Computed values

CmBr2Cl6 (P-1) by r2SCAN+rVV10 => net moment 6.04 μB per formula unit, magnetisation 0.26 T, spin polarisation at Fermi level 69 %
Sb4Se3 (R-3m), electrons by r2SCAN + spin-orbit coupling (remark: The undoped crystal's own electrons and holes change the coefficient by 10 μV/K or more up to 10¹⁹ per cm³ at 300 K, up to 10²⁰ at 600 K and up to 10²⁰ at 900 K, and the second set's often at heavier doping and lower temperature too. Those values, of which some even have their sign reversed, hang on the gap, and on giving electrons and holes the same relaxation time. r2SCAN usually makes a gap too narrow. HSE06 gives these bands a gap of 0.04 eV) => Seebeck coefficient at 600 K (doping 1e+18 per cm³) 16 μV/K, Seebeck coefficient at 600 K (doping 1e+19 per cm³) -23 μV/K, Seebeck coefficient at 600 K (doping 1e+20 per cm³) -165 μV/K, Seebeck coefficient at 600 K (doping 1e+21 per cm³) -61 μV/K
RbAgZrCl6 (P-31c) by r2SCAN+rVV10 shifted to the HSE06 gap => refractive index at 589 nm (across c) 1.80, refractive index at 589 nm (along c) 1.76
monoclinic HfSn<sub>4</sub>S<sub>9</sub>Se (Cm), 2D sheet, 1-layer-thick film by r2SCAN+D3(BJ)-ATM => cleavage energy 0.23 J/m2
rhombohedral Sc<sub>2</sub>Rh<sub>2</sub>Zn<sub>15</sub> (R-3m) by r2SCAN => volume 14.9 Å³/atom
NaV2O5 (Pmmn) by r2SCAN+U => net moment 0.00 μB/atom
Pm-3m TmIn3(110) on Pnma YScO3(100) by r2SCAN+rVV10 => shortest distance across 2.14 Å, interface dipole 0.96 eV
erbium pyrogermanate (Er<sub>2</sub>Ge<sub>2</sub>O<sub>7</sub>) by r2SCAN => volume 12.8 Å³/atom; vs expt.: volume = 12.88 Å³/atom (diffraction)
Mg2Ta2VO8 (C2/c) by r2SCAN+U => vibrational free energy (50 K) 71 meV/atom, vibrational free energy (100 K) 70 meV/atom, vibrational free energy (200 K) 62 meV/atom, vibrational free energy (298 K) 48 meV/atom, vibrational free energy (600 K) -32 meV/atom, vibrational free energy (1000 K) -193 meV/atom
CsK3As2O5 (Cm) by r2SCAN => field gradient Vzz (Cs) 15.3 ×10²¹ V/m², field gradient's asymmetry (Cs) 0.22, quadrupole coupling size (Cs) 1.27 MHz, highest NQR line (Cs) 0.271 MHz
(NH4)2Nd2(CO3)(C2O4)3·2H2O (P-1) by r2SCAN+rVV10 => electron density of states mass 8.5 m_e, effective density of conduction states at 300 K 6.3e+20 per cm³, distance to the next conduction band 0.08 eV, hole mass 4.2 m_e, hole density of states mass 6.0 m_e, effective density of valence states at 300 K 3.7e+20 per cm³
α-Mg<sub>3</sub>Bi<sub>2</sub> by SCAN => bulk modulus 41 GPa; vs expt.: bulk modulus = 38.4 GPa (resonant ultrasound spectroscopy)
tetragonal In(101)/rhombohedral Sr<sub>3</sub>V<sub>2</sub>O<sub>8</sub>(0001) by r2SCAN+rVV10 with HSE06 band edges (remark: this method failed a lab check: a barrier's change between two metals on one substrate) => electron barrier 1.70 eV, hole barrier 3.53 eV
cubic ScRuIrGa (F-43m) by r2SCAN => mean Bader basin volume (Sc) 9.0 Å³, mean Bader basin volume (Ru) 17.8 Å³, mean Bader basin volume (Ir) 21.0 Å³, mean Bader basin volume (Ga) 11.9 Å³
β-SiC, La<sub>Si</sub> defect by r2SCAN with HSE06 band edges => emission width at 300 K (hole capture at charge -1) 0.39 eV
tetragonal NiCu<sub>4</sub>Zn<sub>4</sub> (I4/mmm) by r2SCAN => shear modulus 43.5 GPa, Young's modulus 119 GPa, Poisson ratio 0.36, density 8.72 g/cm³, hydrostatic bulk modulus 143 GPa, universal anisotropy index 4.0